Q: What does r²SCAN give for MnNiIr2 in P4/mmm?
A: The formation energy is -0.17 eV/atom.

Task: estimate the HSE06 result for half-Heusler ZrPtPb.
Answer: theoretical band gap 1.10 eV

Experiment gives unstrained SiO2 (P42/mnm) a thermal conductivity of 80 W/(m K) (single crystal, 295 K, time-domain thermoreflectance).
Task: estimate the PET-MAD-S 1.6 (machine-learned potential) result for stishovite (SiO2) (+1% [110] uniaxial strain).
Answer: mean lattice thermal conductivity at 300 K 67.03 W/(m K), lattice thermal conductivity across the c axis at 300 K 51.87 W/(m K), lattice thermal conductivity along the c axis at 300 K 97.33 W/(m K) and mean lattice thermal conductivity at 300 K with a single isotope of each element 68.25 W/(m K)

Task: estimate the PBEsol, on the structure from r2SCAN+U, of the electrons alone result for HgCr2O7 in R-3c.
Answer: refractive index in PBEsol 2.025 and birefringence in PBEsol 0.154

Experimentally, ThO2 (fluorite, Fm-3m) has a formation enthalpy of -1226.4 kJ/mol (298 K, combustion calorimetry).
Task: estimate the HSE06 result for ThO2 in P-3m1.
Answer: formation energy -3.62 eV/atom

Q: What does PBE plus HSE06's difference at one k-point, with HSE06 band edges give for the Te–Al defect in Si (thickness 4 µm, doping 6e14 cm⁻³)?
A: The first level above the valence edge is 0.984 eV and the last level's depth under the conduction edge is 0.171 eV.

Task: estimate the PBEsol result for KScO2 in R-3m.
Answer: bulk modulus 107 GPa

Q: What does r2SCAN+rVV10 give for Cs3LiAg2Te3 in P3m1?
A: The static dielectric constant is 8.3.

Task: estimate the r2SCAN+rVV10 result for Ta3TeSe5 in P3m1.
Answer: density 8.58 g/cm³, energy above competing phases 39 meV/atom, cohesive energy 5.37 eV/atom and states at Fermi level 0.59 per eV per atom

Task: estimate the r2SCAN+rVV10 result for CsCuCdTe2 in Cmme.
Answer: volume 34.3 Å³/atom

Q: What does r²SCAN give for Ta2NiC in P6_3/mmc?
A: The formation energy is -0.38 eV/atom.

Task: estimate the HSE06@PBE result for InGaAl2N4 in P3m1 (-0.5% uniaxial strain along [1-100]).
Answer: theoretical band gap 2.39 eV

Task: estimate the r2SCAN+rVV10 result for TlAu2SeBr in P21/m.
Answer: formation energy -0.29 eV/atom

Q: What does r²SCAN give for Mg2Ga5 in I4/mmm?
A: The density is 5.09 g/cm³, the energy above competing phases is -10 meV/atom, the cohesive energy is 2.65 eV/atom and the states at Fermi level is 0.23 per eV per atom.

Task: estimate the r2SCAN with the coupling to phonons result for hexagonal antiperovskite NaBa3N.
Answer: Sommerfeld coefficient γ in r2SCAN 9.84 mJ/(mol K²)

Q: What does HSE06 give for NaGaH4 in Cmcm?
A: The theoretical least direct gap is 6.22 eV.

Experiment gives Si3N4 (P63/m) a volume of 10.42 Å³/atom (diffraction).
Task: estimate the PBEsol result for beta-Si3N4 in P63/m (started as P63).
Answer: volume 10.5 Å³/atom

Task: estimate the r²SCAN result for Mg3Tc2H15 in R3.
Answer: volume 9.3 Å³/atom

In the lab, PdH (Fm-3m) shows a cohesive energy of 3.29 eV per atom.
Q: What does r²SCAN give for PdH in P6_3mc?
A: The density is 9.97 g/cm³, the energy above competing phases is 34 meV/atom, the cohesive energy is 3.27 eV/atom and the states at Fermi level is 0.23 per eV per atom.

Task: estimate the r²SCAN result for KCuMoS4 in P4/n.
Answer: volume 26.0 Å³/atom

Task: estimate the PBE result for ordered Na0.5Li0.5Cl in Fd-3m.
Answer: density 2.09 g/cm³, energy above competing phases 29 meV/atom and cohesive energy 3.22 eV/atom

Q: What does the Bethe-Salpeter equation (on r2SCAN's bands) give for SO2 in Aea2?
A: The binding energy of the lowest singlet exciton by the Bethe-Salpeter equation is 3.408 eV, the height of the first bright exciton above the lowest singlet is 0.000 meV and the height of the lowest singlet exciton above the lowest triplet is 1164.5 meV.

Task: estimate the r²SCAN result for Ba2ZrGeO6 in Fm-3m.
Answer: volume 13.2 Å³/atom

Task: estimate the LDA result for K4BrF3 in Pm-3m.
Answer: mean electronic relative permittivity 2.235, long-wavelength refractive index (mean over directions) 1.495 and birefringence (extraordinary less ordinary index) 0.000

As measured, CdTe (P63mc) has a band gap of 1.47 eV (film, UV-Vis absorption).
Task: estimate the PBE0@PBE result for wurtzite CdTe ((0001)-plane biaxial strain: +0.5%).
Answer: theoretical smallest direct gap 2.199 eV

Q: What does r²SCAN give for Sr2GaSbO6 in Fm-3m?
A: The net magnetic moment is 0.00 μB/atom.

Task: estimate the r²SCAN result for Sc3CoPd2Al3 in P-62m.
Answer: shear modulus 41 GPa and Young's modulus 110 GPa

Q: What does r2SCAN+rVV10 give for CsHgIBr2 in Pmm2?
A: The energy above competing phases is -3 meV/atom.

Q: What does PBEsol give for AlBP2 in R3m?
A: The shear modulus (Hill average) is 72.19 GPa, the Young's modulus (Hill average) is 177.2 GPa, the elastic constant C11 is 198.2 GPa, the elastic constant C12 is 48.23 GPa and the elastic constant C13 is 52.94 GPa.

Task: estimate the r2SCAN+rVV10 result for Rb2FeAuCl6 in I4/mmm.
Answer: volume 26.1 Å³/atom

Task: estimate the PBE+D3(BJ) result for a sheet of W2S3Se in Cm (2 layers).
Answer: cleavage energy 0.59 J/m2

Task: estimate the PET-OMAD-S (machine-learned potential) result for L12 LaPd3 in Pm-3m ((001)-plane biaxial strain: -2.4%).
Answer: energy relative to the unstrained cell 23.63 meV/atom and mean in-plane stress, positive in tension -8.014 GPa